DFT results

crystal, symmetry, system, lab value, method, remark, result
c-BN, -, vacancy on the nitrogen sublattice neighboring a substitutional carbon impurity at the nitrogen site, -, HSE06, C_N–v_N can rearrange into a lower defect; shallow levels aren't counted, highest stable charge 2 e; lowest stable charge -2 e
Pu₂Rb₂O₇, "Imma, No. 74", -, -, r2SCAN+U, -, nearest neighbours (Pu–O) 1.80 Å; nearest neighbours (Rb–O) 2.75 Å
Bi₂PdFeHf₂, "I4̄2d, No. 122", -, -, HSE06, -, calculated least direct gap 1.02 eV; calculated band gap with spin-orbit coupling 1.03 eV; calculated least direct gap with spin-orbit coupling 1.07 eV
UPO₄F, "Pnma, No. 62", -, -, HSE06, -, sizes of the largest moments within atomic spheres (U) 1.70 μB
Cd₂Al₄Ca₃, "P6̄2m, No. 189", -, -, r2SCAN+rVV10, -, volume 23.2 Å³ per atom
Pd3Te2, R32, "(11-20) surface, ending in Pd over 2 Pd", -, r2SCAN, -, work function 4.55 eV
V₂ZrC, "Cmcm, No. 63", "(010) biaxial strain, ε∥ = +2.4%, ε⊥ = 0", -, PBEsol, -, "density of states within about 0.2 eV of the Fermi level 0.776 states/eV per atom; energy relative to the unstrained cell 21.89 meV/atom; mean in-plane stress, positive in tension 11.21 GPa"
TmCrO3, Pnma, -, -, r2SCAN+U, -, largest spin moment within a sphere without 4f moments 2.37 μB; mean spin splitting in the top 1 eV of filled states 0.022 eV; mean spin splitting in the bottom 1 eV of empty states 0.015 eV; best other order less best altermagnet 1.6 meV per magnetic atom
Sc₂TeO₆, "P4₂/mnm, No. 136", "hydrogen at an interstitial site, at the chemical potential limit most favorable to the defect", -, r2SCAN with HSE06 band edges, -, formation energy with Fermi level in mid gap 0.54 eV
Zn₃CdMg₂O₆, "P3m1, No. 156", under biaxial strain of -0.8% in the (101̄0) plane, -, PBEsol, without LO-TO splitting, top optical phonon 612 cm⁻¹
Bi₉I₂, "P2₁/m, No. 11", -, -, r2SCAN+rVV10, -, states at the Fermi level 0.26 per eV per atom
diamond(100) with a NbC overlayer, -, -, -, r2SCAN, -, interface energy 4.98 J/m²
TlV4O8, Cm, -, -, r2SCAN+U shifted to the HSE06 gap, -, refractive index at long wavelengths 2.77; electronic permittivity 7.69; refractive index at 589 nm 2.37; birefringence at long wavelengths 0.293; birefringence at 589 nm 0.267; onset of direct absorption at 1 per μm 1.46 eV
CoCuTeO₆, "Pc, No. 7", -, -, r2SCAN+U and HSE06, -, elastic constant (C11) 254 GPa; elastic constant (C12) 178 GPa; elastic constant (C13) 123 GPa; elastic constant (C22) 259 GPa; elastic constant (C23) 130 GPa; elastic constant (C33) 457 GPa
rhombohedral double perovskite TaBiBa₂O₆, -, -2.4% axial strain along [112̄0] at fixed cross-section, -, PBEsol, "doubtful: the cells may differ in a second way, such as a distortion that only some of them made, so their differences needn't come from the stated change", mean distance to the nearest neighbour 2.147 Å; shortest distance from Ta to its first shell of neighbours 1.984 Å; longest distance from Ta to its first shell of neighbours 1.989 Å
CoRu₃TaTi₃, "P4mm, No. 99", -, -, TM, -, density of states within about 0.2 eV of the Fermi level 0.422 states/eV per atom; spin polarisation near the Fermi level 36.52 %; largest spin moment on one atom 1.375 μB
PtBe₇Zn₈S₁₆, "P1, No. 1", -, -, HSE06, -, calculated band gap 1.42 eV
Sc₅GeTe₅, "C2/m, No. 12", "(100) face, t_film = 18.1 Å", -, HSE06, -, calculated band gap 0.00 eV
Sb4Se3S3, Pmc21, holes, -, r2SCAN + spin-orbit coupling, "The undoped crystal's own electrons and holes change the coefficient by 10 μV/K or more up to 10¹⁸ per cm³ at 900 K, and the second set's often at heavier doping and lower temperature too. Those values hang on the gap, and on giving electrons and holes the same relaxation time. r2SCAN usually makes a gap too narrow. HSE06 gives these bands a gap of 1.40 eV", Seebeck coefficient at 900 K (doping 1e+18 per cm³) 476 μV/K; Seebeck coefficient at 900 K (doping 1e+19 per cm³) 529 μV/K; Seebeck coefficient at 900 K (doping 1e+20 per cm³) 335 μV/K; Seebeck coefficient at 900 K (doping 1e+21 per cm³) 153 μV/K
ordered Cu₃Ge₀.₂₅Si₀.₇₅, "P4/mmm, No. 123", -, -, r2SCAN, -, mean Bader charge (Cu) 0.01 e; mean Bader charge (Ge) -0.12 e; mean Bader charge (Si) 0.02 e
HfNaCsF₆, "P3̄1c, No. 163", -, -, r2SCAN, -, shear modulus 8.0 GPa; Young's modulus 21.4 GPa; Poisson ratio 0.33; density 3.99 g/cm³; hydrostatic bulk modulus 20.0 GPa; universal anisotropy index 1.4
monoclinic MnCuO₂, -, -, "bulk modulus = 116 GPa (monoclinic distorted delafossite, powder, synchrotron XRD in diamond anvil cell)", optB88-vdW, -, bulk modulus 120 GPa
IrMg₂H₅, "I4mm, No. 107", -, -, r2SCAN, -, electron mass (in the ab plane) 0.63 m_e; electron mass (along c) 0.41 m_e
In3GaP3Sb, Cm, -1.5% uniaxial strain along [010], -, r2SCAN, -, calculated band gap 0.00 eV